Computed values

CuBiSrOSe₂ [P2₁/m, monoclinic] by HSE06 -> theoretical energy gap 1.90 eV
CaAgAl₂ intermetallic [R3̄m, rhombohedral] by r²SCAN -> real relative permittivity (n² − k²) at 633 nm -8.3, imaginary part of the relative permittivity at 633 nm 19
cesium neodymium mercury selenide CsNdHgSe₃ [Cmcm, orthorhombic] by r2SCAN+rVV10 (remark: 4f levels left out) -> theoretical minimum direct band gap 1.74 eV, theoretical SOC-corrected band gap 1.63 eV, theoretical E_g^dir (with SOC) 1.63 eV
In₄P₆N₁₂S [Cm, monoclinic] by r²SCAN -> NLO coefficient d_powder 10.3 pm/V, largest second-harmonic generation d coefficient for all-parallel polarisations 21.4 pm/V, nonlinear optical Miller delta δ_M 0.111 pm/V
strontium lanthanum manganese oxide Sr₂LaMn₂O₇ [I4mm, tetragonal] by r2SCAN+U -> magnetic moment 0.58 μB per atom
Bi12GeO20 [I23], electrons by r2SCAN + spin-orbit coupling -> Seebeck coefficient at 600 K and a carrier concentration of 1e+18 cm⁻³ -632 μV K⁻¹, Seebeck coefficient at 600 K and a carrier concentration of 1e+19 cm⁻³ -434 μV K⁻¹, Seebeck coefficient at 600 K and a carrier concentration of 1e+20 cm⁻³ -241 μV K⁻¹, Seebeck coefficient at 600 K and a carrier concentration of 1e+21 cm⁻³ -78 μV K⁻¹
YZr₄Rh₅ intermetallic [P4/mmm, tetragonal] by r²SCAN -> worst-axis resistivity scaling figure of merit ρ_0 × λ 27.3 ×10⁻¹⁶ Ω m²
tetragonal ZnP₂ by r²SCAN -> magnetic moment 0.00 μB per atom
(110) Heusler MnCo₂Ge surface by r²SCAN -> vacuum work function 4.63 eV
BiTeO4 [C2], electrons by r2SCAN + spin-orbit coupling -> (S²σ/τ)_max at T = 300 K 9.1 ×10¹⁰ W/(m K² s), (S²σ/τ)_max at T = 600 K 20 ×10¹⁰ W/(m K² s), (S²σ/τ)_max at T = 900 K 27 ×10¹⁰ W/(m K² s)
Sc₅Zr₃ intermetallic [Cmmm, orthorhombic] by r²SCAN -> E_f 0.07 eV per atom
lanthanum copper zinc phosphide LaCuZnP₂ [P3m1, trigonal], for T = 300 K by r²SCAN -> phonon frequency below which 50% of the heat is carried for a grain size of 100 nm 70 cm-1, phonon frequency below which 90% of the heat is carried for a grain size of 100 nm 111 cm-1
CoNi₂Ir₃ intermetallic [C2/m, monoclinic] by r2SCAN + spin-orbit coupling -> magnetocrystalline anisotropy energy per unit volume 11.2 MJ/m³, E_MAE 1.8 meV per magnetic atom, anisotropy field B_a 38 T, hardness parameter κ 5.05, upper limit of the energy product 110 kJ/m³, spin magnetisation 0.74 T
Mg5Zr3 [I4/mmm], -4.5% biaxial strain in the (001) plane by r²SCAN -> average DOS within approximately ±0.2 eV of the Fermi level 0.827 states/eV per atom, strain energy 21.17 meV/atom, mean in-plane stress σ_∥ (positive = tensile) -4.359 GPa
fluorite CeO₂ by HSE06 -> theoretical direct band gap 3.652 eV [expt.: smallest direct gap 3.27 eV (cubic fluorite, powder, UV-vis absorption)]
I4/mcm Fe2B(001) on I4/m XeIF7(001) by r2SCAN+rVV10 -> shortest film–substrate distance 1.97 Å, dipole potential step across the interface -2.10 eV